composition, source, unit-cell volume [Å³]
"Ho (α, hcp, P63/mmc, 2 atoms per cell)", measured, 62.24
"Sr2NiMoO6 (I4/m, 20 atoms per cell)", measured, 242.2
"AuCrS2 (R-3m, hexagonal axes, 12 atoms per cell, powder X-ray diffraction)", measured, 228.7
"Zn2In2S5 (R3m, hexagonal axes, 27 atoms per cell, diffraction)", measured, 594
"LiH2ClO (Cmcm, 40 atoms per cell, diffraction)", measured, 444
"BaC6 (hexagonal stage-1 graphite intercalation compound, P63/mmc, Z = 2, x-ray diffraction)", measured, 168.3
"Li4UO5 (I4/m, 20 atoms per cell, 298 K, powder neutron diffraction)", measured, 202.2
"BeO (P63mc, 4 atoms per cell, room temperature or extrapolated to static limit)", measured, 27.06
"HfRe2 (C14, P63/mmc, Z = 4)", measured, 205.6
"Np(BH4)4 (P42/nmc, Z = 2, single crystal, X-ray diffraction)", measured, 440.8
"Ag3AsS3 (R3c, hexagonal axes, Z = 6, 63 K, diffraction)", measured, 875.6
"WS2 (2H, P63/mmc, 6 atoms per cell, X-ray diffraction)", measured, 106.1
"Tm8CoIn3 (P63mc, 24 atoms per cell, X-ray powder diffraction)", measured, 615.2
"Ca3Al2N4 (P212121, Z = 8, 293 K, diffraction)", measured, 987.5
"AgH8C3N5O2 (P21, Z = 2, 296 K, diffraction)", measured, 398
"CsB9H5CBr5 (P4/nmm, 42 atoms per cell, 150 K, diffraction)", measured, 744.6
"ZrP (P63/mmc, Z = 4, powder X-ray diffraction)", measured, 147.6
"LiIO3 (α, P63, Z = 2, 298 K)", measured, 134.6
"HoPt3 (ordered Cu3Au type, Pm-3m, 4 atoms per cell)", measured, 66.82
"SiC (β, cubic, F-43m, 8 atoms per cell)", measured, 82.43
"Y2WO6 (P212121, 36 atoms per cell, diffraction)", measured, 467.4
"Ni2GeO4 (Fd-3m, Z = 8, 8 K, synchrotron powder XRD)", measured, 554.5
"Mn2Sb (C38, P4/nmm, Z = 2)", measured, 109
"ErMnO3 (hexagonal YMnO3 type, P63cm, 30 atoms per cell)", measured, 370.5
"LaNbO4 (C2/c, 24 atoms per cell, diffraction)", measured, 334.7
"Mg2Cu6Al5 (D8c, Pm-3, 39 atoms per cell, approximate composition)", measured, 573.9
"KBH4 (P42/nmc, Z = 2, diffraction)", measured, 144.1
"LaBi2IO4 (P4/mmm, Z = 1, diffraction)", measured, 154.6
"Eu3Fe5O12 (Ia-3d, 160 atoms per cell, diffraction)", measured, 1952
"LaBSiO5 (P31, Z = 3)", measured, 274.9
"Co2W4C (Fd-3m, 112 atoms per cell)", measured, 1409
"I (Cmce, 8 atoms per cell, diffraction)", measured, 341